First-principles data

PET-MAD-S 1.6+D3(BJ) (machine-learned potential) run on γ-InSe [R3m], +2.25% uniaxial strain along [11-20], other dimensions held (remark: without LO-TO splitting) finished: highest optical phonon frequency at Γ = 228 cm⁻¹; vs experiment: unstrained InSe (gamma (layered), R3m): highest zone-centre phonon 227 cm⁻¹ (Raman)
PBEsol run on C2 Si1 Ti1 [P3m1] (remark: without LO-TO splitting) finished: highest optical phonon frequency at Γ = 722 cm⁻¹
PET-OMAD-S (machine-learned potential) run on Ga1 H1 Sn1 Sr1 [P3m1] (remark: without LO-TO splitting) finished: highest optical phonon frequency at Γ = 1168 cm⁻¹
PBEsol run on CuAl [P2/m] (remark: without LO-TO splitting) finished: highest optical phonon frequency at Γ = 326 cm⁻¹
PBEsol run on Heusler HfCu2Al [Fm-3m] (remark: without LO-TO splitting) finished: highest optical phonon frequency at Γ = 263 cm⁻¹
PBEsol run on rock-salt SrO [Fm-3m] (remark: without LO-TO splitting) finished: highest optical phonon frequency at Γ = 206 cm⁻¹; vs experiment: highest zone-centre phonon 224.2 cm⁻¹ (TO mode)
GFN1-xTB (tight binding) run on Al3 As4 Sb1 [P-43m] (remark: without LO-TO splitting) finished: highest optical phonon frequency at Γ = 321 cm⁻¹
r2SCAN+rVV10 run on C6 Cs2 Mg1 N6 Ru1 [Fm-3m] (remark: without LO-TO splitting) finished: highest optical phonon frequency at Γ = 2218 cm⁻¹
r2SCAN run on Ge2 Ir1 W1 [Fm-3m] (remark: without LO-TO splitting) finished: highest optical phonon frequency at Γ = 206 cm⁻¹
PET-MAD-S 1.6 (machine-learned potential) run on C5 Ge1 Si5 Sn1 [Cm] (remark: without LO-TO splitting) finished: highest optical phonon frequency at Γ = 815 cm⁻¹
LDA run on Al3 N1 P2 [P3m1] (remark: without LO-TO splitting) finished: highest optical phonon frequency at Γ = 683 cm⁻¹
PBEsol run on Ga1 In2 N3 [I4/mmm], same cell size and shape as Sc2GaN3 (remark: without LO-TO splitting) finished: highest optical phonon frequency at Γ = 700 cm⁻¹
MACE-MPA-0 (machine-learned potential) run on TiRhAl2 [P4/mmm] (remark: without LO-TO splitting) finished: highest optical phonon frequency at Γ = 336 cm⁻¹
r2SCAN run on L10 titanium aluminide (remark: without LO-TO splitting) finished: highest optical phonon frequency at Γ = 310 cm⁻¹
PBEsol run on cubic gallium phosphide, at 0.5 GPa (remark: without LO-TO splitting) finished: highest optical phonon frequency at Γ = 359 cm⁻¹; vs experiment: GaP (zinc blende, F-43m) at ambient pressure: highest zone-centre phonon 367 cm⁻¹ (Raman spectroscopy)
PBEsol run on rutile tin dioxide [P4_2/mnm], +1.5% (001) biaxial strain (remark: without LO-TO splitting) finished: highest optical phonon frequency at Γ = 708 cm⁻¹; vs experiment: unstrained SnO2 (rutile (cassiterite), P42/mnm): highest zone-centre phonon 773 cm⁻¹ (Raman)
SevenNet-0 (machine-learned potential) run on Hf2 Pd1 [I4/mmm], +1% (001) biaxial strain (remark: without LO-TO splitting) finished: highest optical phonon frequency at Γ = 151 cm⁻¹
PBEsol run on C2 V1 W1 [R3m] (remark: without LO-TO splitting) finished: highest optical phonon frequency at Γ = 659 cm⁻¹
PBEsol run on C3 Mo1 Ta2 [P-3m1] (remark: without LO-TO splitting) finished: highest optical phonon frequency at Γ = 679 cm⁻¹
r2SCAN run on sodium azide [C2/m] (remark: without LO-TO splitting) finished: highest optical phonon frequency at Γ = 2189 cm⁻¹
PET-OMat-S+D3(BJ) (machine-learned potential) run on Al2 Ga1 P2 Sb1 [I-4m2] (remark: without LO-TO splitting) finished: highest optical phonon frequency at Γ = 416 cm⁻¹
PET-OMAD-S (machine-learned potential) run on Sc2 Si1 [P6_3/mmc], same cell size and shape as Sc2Al (remark: without LO-TO splitting) finished: highest optical phonon frequency at Γ = 269 cm⁻¹
PET-OMAD-S (machine-learned potential) run on chalcopyrite lithium gallium telluride, at 1 GPa (remark: without LO-TO splitting) finished: highest optical phonon frequency at Γ = 354 cm⁻¹; vs experiment: LiGaTe2 (I-42d) at ambient pressure: highest zone-centre phonon 340 cm⁻¹ (Raman and infrared spectra)
r2SCAN+D4 run on C1 Cl2 N1 S1 Sc1 [P-1] (remark: without LO-TO splitting) finished: highest optical phonon frequency at Γ = 2128 cm⁻¹